Computed values

[r2SCAN+U+rVV10] Mn5VO12 (manganese vanadium oxide) (C2/m): hole mass (along b) = 4.6 m_e, hole mass (at 4° from the normal to the bc plane) = 23 m_e
[r2SCAN] LaGa2Al2 intermetallic (P4/nmm): elastic constant (C11) = 96.2 GPa, elastic constant (C12) = 51.9 GPa, elastic constant (C13) = 67.1 GPa, elastic constant (C33) = 107 GPa, elastic constant (C44) = 46.9 GPa, elastic constant (C66) = 42.8 GPa
[r2SCAN] MnCoB3 (manganese cobalt boride) (Cmcm), (131) surface, terminated by CoB3 over Mn: tensile surface stress averaged over directions = 4.4 N/m
[r2SCAN] NdP5 (neodymium phosphide) (P21/m), at 600 K: median free path (heat carriers) = 31 nm, median speed (heat carriers) = 2.9 km/s, median lifetime (heat carriers) = 9.3 ps
[PBEsol] NbTaSi2C4 (P3m1), -0.8% uniaxial strain along [11-20]: volume = 12.1 Å³/atom
[HISS+SOC] Ga2Al2P3As(11-20) surface (P3m1), 3.9 Å film: surface electron affinity = 3.51 eV
[G0W0 from r2SCAN, before the exciton] monoclinic ZrO2: calculated band gap by G0W0, before the exciton = 5.57 eV
[r2SCAN+rVV10] CuC6H8O4·2H2O (P-1): volume = 7.9 Å³/atom; vs lab value: volume 8.52 Å³/atom (293 K, diffraction)
[HSE06+D3(BJ)] As2S3 (Pmn21): lowest optical phonon at the zone centre (negative if imaginary) = 45.66 cm⁻¹
[r2SCAN] Y3Ir2PtZn3 intermetallic (P-62m): wavelength (dip in reflectance) = 440 nm, reflectance (dip in reflectance) = 51 %
[r2SCAN+U] Na2Cu(NO3)4 (P21/c): quadrupole coupling size (Cu) = 54.5 MHz, highest NQR line (Cu) = 27.3 MHz
[r2SCAN] Mn2Ni5Ga intermetallic (I4/mmm): net magnetic moment = 0.00 μB/atom